Task: estimate the MS2 result for beta-UO3 (P21).
Answer: computed electronic band gap 1.62 eV
Experiment gives it a band gap of 2.17 eV (experimental value quoted from Idriss).